Experimental results

| formula | quadrupole coupling [MHz], experimental |
|---|---|
| ZrB2 (P6/mmm, for ⁹¹Zr, at room temperature, by nuclear magnetic resonance, on a powder, for Zr) | 18.47 |